DFT results

crystal	space group	case	theory	remark	top zone-centre optical mode [cm⁻¹]	experiment
TlAgSe	Pnma	-	r2SCAN+rVV10	without LO-TO splitting	162	-
ReSeTe	-	2D slab, lattice fixed to that of WSeTe	DFT-PBEsol	without LO-TO splitting	262	-
zinc-blende CdTe	F-43m	+3% biaxial strain in the (001) plane, other dimensions held	Stillinger-Weber (force field)	without LO-TO splitting	163	unstrained CdTe (F-43m): highest zone-centre phonon = 141 cm⁻¹ (Raman scattering)
CaB6	#221	-	DFT-PBEsol	without LO-TO splitting	1302	highest zone-centre phonon = 1291 cm⁻¹ (13 K, Raman scattering)
AlBN2	#156	ε = +2.4% along [0001], all other strain components zero	DFT-PBEsol	without LO-TO splitting	969	-
rock-salt SrO	-	-	DFT-PBEsol	without LO-TO splitting	206	highest zone-centre phonon = 227 cm⁻¹ (infrared dielectric response)
RuZr2C	#194	-	DFT-r2SCAN	without LO-TO splitting	511	-
Bi2PbSe4	#166	-	r2SCAN+rVV10	without LO-TO splitting	178	-
Co2ZrSi2	I4/mmm	-	DFT-PBEsol	without LO-TO splitting	514	-
ordered W0.5Mo0.5Si2	#123	-	PET-OMAD-S (machine-learned potential)	without LO-TO splitting	421	-
Cr3Si-type PtTi3	-	-	PET-OMAD-S (machine-learned potential)	without LO-TO splitting	312	-
VMgNaO4	#63	-	DFT-r2SCAN	without LO-TO splitting	943	-
rock-salt TiC	#225	at p = 6 GPa	DFT-r2SCAN	without LO-TO splitting	530	-
wurtzite GeC	#186	at p = 4.5 GPa	DFT-PBEsol	without LO-TO splitting	786	-
gamma-AlTi	#123	at p = 20 GPa	EAM (force field)	without LO-TO splitting	380	-
ZrSiC2	#186	-	DFT-PBEsol	without LO-TO splitting	799	-
PtRuTiSi2	#119	-	PET-OMat-S (machine-learned potential)	without LO-TO splitting	566	-
ZnTe	F-43m	at 1 GPa	DFT-PBEsol	without LO-TO splitting	189	ZnTe (zinc blende, F-43m) at ambient pressure: highest zone-centre phonon = 177 cm⁻¹ (single crystal, 300 K, off-resonance Raman)
3R-InCuO2	-	-	DFT-PBE	without LO-TO splitting	626	highest zone-centre phonon = 678 cm⁻¹ (3-layer polytype, powder, Raman)
SnCsF3	#160	-	DFT-r2SCAN	without LO-TO splitting	374	-
cubic Li2S	-	(110) plane strained biaxially by -1.5%	DFT-PBEsol	without LO-TO splitting	405	unstrained Li2S (Fm-3m): highest zone-centre phonon = 373 cm⁻¹ (powder, Raman spectroscopy)
Mo2Ti	#139	-	PET-OMAD-S (machine-learned potential)	without LO-TO splitting	275	-
Al2GaN3	#156	-	DFT-PBEsol	without LO-TO splitting	773	-
Li3AuTe2	R-3c	-	r2SCAN+rVV10	without LO-TO splitting	306	-